Formula	Symmetry	Case	Theory	Calculated electronic band gap [eV]	experiment
PbSn₃Te₄	Pm-3m	at 3 GPa	M08-HX	2.47	-
NiO₄W	P2/c	-	LAK	2.60	band gap = 2.97 eV (wolframite)
Nb₇Zr	R-3m	-	DFT-r2SCAN	0.00	-
ScAg3Zn2	P63/mmc	-	DFT-r2SCAN	0.00	-
Al₅NiRh₂Ru₂	P4mm	(110) face, 8.4 Å film	DFT-HSE06	0.00	-
Sb2Te3	P21/m	-	r2SCAN+D4	0.55	Sb2Te3 (phase not stated): band gap = 0.3 eV (thermal gap, slowly crystallized samples; zero gap also reported)
H₄SeSi	Amm2	-	DFT-HSE06	4.10	-
Hf2SnS2Se4	P3m1	at 3 GPa	r2SCANh	1.05	-
(NO2)8Ag(PF6)7F6	Cmmm	-	HSE06+D3	3.44	-
AgCs₂F₄	Cmce	-	DFT-HSE06	2.42	AgCs2F4 (phase not stated): optical gap = 2.2 eV (optical absorption)
YGaCO	R-3m	-1.5% uniaxial strain along [1-100]	DFT-PBEsol	0.76	-
GePdSr	I4₁md	-	DFT-HSE06	0.00	-
Fe₃Li₆MnO₂₄P₆	P1	-	r2SCAN+U	1.68	-
BaPtZr	P4/nmm	-	optB88-vdW	0.00	-
CdNa₂S₂Se₂Sn	C2	-	DSH	3.46	-
Sr2Cu2SbP	P-6m2	-	DFT-HSE06	0.17	-
Co₂Pt₉Rh	P4/mmm	-	DFT-r2SCAN	0.00	-
Rb2CeThSe4	P2/m	-	DFT-HSE06	0.00	-
Br₂ClInSr	P2₁/m	-	DFT-HSE06	3.67	-
C₇Si₆Sn	R3m	-	GFN1-xTB (tight binding)	1.83	-
ZrCuGe	P4/nmm	-	DFT-HSE06	0.00	-
Mg2ZrPd	P4/mmm	-	DFT-HSE06	0.00	-
AlNOZn	Pna2₁	-	DD-r2SCANH with spin-orbit coupling	4.54	-
LiNa₄Pa₃Se₈	R-3m	-	r2SCAN+rVV10	0.00	-
BLuO₃	Cmcm	-	PBE0	6.21	-
Mn₃Na₄PaSe₈	R-3m	-	DFT-HSE06	0.00	-
AlNaSe₄Si	I-4	on the lattice of AgAlSiSe4	DFT-r2SCAN	3.03	-
Cd₂SeTe	P-4m2	-1.5% uniaxial strain along [001]	PBE0	1.78	-
AlCuP₄Si₂	I-4	-	DD-r2SCANH with spin-orbit coupling	1.67	-
B₃Nb	R-3m	on the lattice of MoB3	DFT-r2SCAN	0.00	-
Al₂Se₄Zn	P-42m	-	DFT-HSE06	3.07	Al2Se4Zn (I-4): band gap = 3.52 eV (13 K, optical energy gap)
Ge2PtSe2Te2	C2/m	-	HSE06+D3	0.57	-